- inverse trirutile Cr2WO6 (space group P42/mnm): r2SCAN+U rms displacement at 298 K (Cr, c) 0.050 Å, rms displacement at 298 K (Cr, perpendicular to c) 0.056 Å, rms displacement at 298 K (W, c) 0.047 Å, rms displacement at 298 K (W, perpendicular to c) 0.052 Å, rms displacement at 298 K (O, c) 0.062 Å, rms displacement at 298 K (O, perpendicular to c) 0.070 Å
- Li2AuVO2 (space group P-3m1): HSE06 hybrid DFT computed band gap 0.00 eV
- Nd2MgRuO6 (space group P21/c): r2SCAN meta-GGA electron mass (at 14° from the normal to the bc plane) 9.3 m_e, electron mass (at 14° from c) 12 m_e, electron mass (along b) 20 m_e
- post-perovskite CaPtO3: revPBE isotropic shear modulus 64.6 GPa, isotropic Young's modulus 167 GPa, isotropic Poisson's ratio 0.293, elastic constant C11 309 GPa, elastic constant C12 73.7 GPa, elastic constant C13 46.3 GPa
- Cd2SiS4 (space group I-42m): r2SCAN+rVV10 hole mass (in the ab plane) 1.1 m_e, hole mass (along c) 0.72 m_e
- magnesium oxide (space group P63/mmc), (21-30) facet: r2SCAN meta-GGA surface energy 1.86 J/m2 [lab value: MgO (Fm-3m): surface energy 1.2 J/m² (experimental)]
- MgCd3Zn2Se6 (space group P3m1), +2.4% biaxial strain in the (11-20) plane: HSE06 hybrid DFT lowest optical phonon at the zone centre (negative if imaginary) 24.59 cm⁻¹
- LiTi2VN4 (space group I-4m2), double counting: fixed, bands: pbesol, kelvin: 600: PBEsol+DMFT at 600 K with a fixed double counting magnetic ions' share of the states at the poorer edge of the gap by DMFT, taken as 0 if there is no gap or a wide band sets it 0.00 %
- HgSb2Se2Cl2 (space group C2/m): PET-OMAD-S+D3(BJ) (machine-learned potential) volume 25.3 Å³/atom
- Mg2SnSiP4 (space group I-4), missing Si atom (v_Si): r2SCAN with HSE06 band edges unpaired electrons (charge +2) 0.00, unpaired electrons (charge +1) 1, unpaired electrons (charge 0) 0.00, unpaired electrons (charge -2) 0.00
- KZr2N3 (space group I4/mmm), neutral missing N atom (v_N), N-rich: r2SCAN meta-GGA formation energy 3.77 eV
- PdF4 (space group Fdd2): r2SCAN meta-GGA bulk modulus 40 GPa
- LaPt3S4 (space group Pm-3n): r2SCAN meta-GGA volume 19.1 Å³/atom
- LaAg4Al8 (space group I4/mmm): r2SCAN meta-GGA width of hyperbolic range 0.00 eV, mean interband ε2 from 800 to 2500 nm 53
- BaAs2 (space group Pc), H in an interstitial position (H_i), in the growth that favours it most: r2SCAN+rVV10 with HSE06 band edges (remark: further charges may be stable) formation energy with Fermi level at valence band top (charge +1) 0.74 eV, formation energy with Fermi level at valence band top (charge -1) 2.22 eV
- Ti5NbAl2 (space group I4/mmm): r2SCAN meta-GGA quadrupole coupling size (Al) 5.65 MHz, highest NQR line (Al) 1.70 MHz
- Ge3Pb3C2 (space group R3m): DFT (PBEsol) lowest optical phonon at the zone centre (negative if imaginary) 19.52 cm⁻¹
- C26H19N3O6 (space group C2): r2SCAN+rVV10 nearest neighbours (H–O) 1.05 Å, nearest neighbours (C–H) 1.08 Å, nearest neighbours (C–O) 1.21 Å, nearest neighbours (C–N) 1.34 Å, nearest neighbours (C–C) 1.38 Å
- Cr9FeB6 (space group I4/m): r2SCAN meta-GGA elastic constant (C11) 515 GPa, elastic constant (C12) 81.3 GPa, elastic constant (C13) 132 GPa, elastic constant (C33) 435 GPa, elastic constant (C44) 215 GPa, elastic constant (C66) 199 GPa
- Zn3V4(PO4)6 (space group P-1): r2SCAN+U elastic constant (C45) -0.7 GPa, elastic constant (C46) 1.9 GPa, elastic constant (C56) 4.2 GPa
- Ag2TeSe2S (space group Cc), electrons: HSE06 + SOC Seebeck coefficient at 900 K (doping 1e+18 per cm³) -673 μV/K, Seebeck coefficient at 900 K (doping 1e+19 per cm³) -486 μV/K, Seebeck coefficient at 900 K (doping 1e+20 per cm³) -293 μV/K, Seebeck coefficient at 900 K (doping 1e+21 per cm³) -121 μV/K
- zircon-type thulium phosphate: r2SCAN0 volume 11.3 Å³/atom [lab value: volume 11.62 Å³/atom (diffraction)]
- C8H8O3 (space group Cc): r2SCAN+rVV10 mean Bader charge (C) 0.31 e, mean Bader charge (H) 0.15 e, mean Bader charge (O) -1.21 e
- Ca3V2Si3O12 (space group P-1): r2SCAN+U mean phonon frequency (Ca) 231 cm-1, mean phonon frequency (V) 307 cm-1, mean phonon frequency (Si) 573 cm-1, mean phonon frequency (O) 491 cm-1
- Ag2Zn2Mo3O12 (space group P1): HSE06 hybrid DFT formation energy -1.59 eV/atom
- monolayer SnO on ZrTe2: r2SCAN+rVV10 with HSE06 band edges (remark: this method failed a lab check: a barrier's change between two contacts, against spectra) electron barrier 2.67 eV, hole barrier 1.32 eV
- β-tin monosulfide, Sn-on-S antisite defect (Sn_S): r2SCAN+rVV10 with HSE06 band edges (remark: further charges may be stable; By its imaginary polar vibration the perfect crystal would distort at 0 K, and these numbers are for the undistorted form) unpaired electrons (charge +4) 0.00, unpaired electrons (charge +2) 0.00, unpaired electrons (charge 0) 0.00, unpaired electrons (charge -1) 1, unpaired electrons (charge -2) 0.00
- V6Ga2C (space group I4/mmm): r2SCAN meta-GGA density 6.59 g/cm³
- Rb2KRuOF5 (space group I4mm): r2SCAN meta-GGA distance to the next valence band of its spin 0.35 eV
- SRO (space group C2221), (001) facet, terminated by SrO over O and Ru and, on the other side, terminated by O over Ru: r2SCAN meta-GGA mean surface energy 1.57 J/m², mean tensile surface stress averaged over directions -0.2 N/m
- RbAgO2 (space group Cmcm): r2SCAN meta-GGA hole mass (along c) 1.2 m_e, hole mass (along b) 11 m_e, hole mass (along a) 25 m_e
- YOI on HfSe3: r2SCAN+rVV10 with HSE06 band edges (remark: this method failed a lab check: barrier for holes) hole barrier from the lower sheet into the upper 1.18 eV